In experiments on Ca (Fm-3m), the shear modulus is 7.4 GPa (fcc), the Young's modulus is 19.6 GPa (α (fcc)), the C11 is 27.8 GPa (inelastic neutron scattering) and the C12 is 16 GPa (single crystal). fcc calcium was studied in DFT-PBE, where its electronic density of states near the Fermi level (within about 0.2 eV) equals 1.306 states/eV per atom, its Fermi velocity averaged over the Fermi surface equals 3.874 10⁵ m/s, its polycrystalline shear modulus in the Voigt-Reuss-Hill approximation equals 8.16 GPa, its Young's modulus (Voigt–Reuss–Hill average) equals 21.18 GPa, its second-order elastic constant C11 equals 22.20 GPa and its second-order elastic constant C12 equals 15.16 GPa.
Within AM05, W3Mo [P4/mmm] is found to have an electronic density of states near the Fermi level (within about 0.2 eV) of 0.517 states/eV per atom.
Within DFT-PBE, rocksalt titanium carbide [Fm3̄m] (-1% uniaxial strain along [111]) is found to have an electronic density of states near the Fermi level (within about 0.2 eV) of 0.151 states/eV per atom, a Fermi velocity averaged over the Fermi surface of 5.505 10⁵ m/s, a direction-averaged ωp of 3.594 eV, an ωp (basal plane) of 3.527 eV, a c-axis Drude plasma frequency of 3.723 eV and a direction-averaged resistivity scaling figure of merit (ρ0λ) of 23.49 10⁻¹⁶ Ω m².
Within DFT (LDA), ZrCu₂Zn [Fm3̄m] is found to have an electronic density of states near the Fermi level (within about 0.2 eV) of 0.322 states/eV per atom and a Fermi velocity averaged over the Fermi surface of 5.656 10⁵ m/s.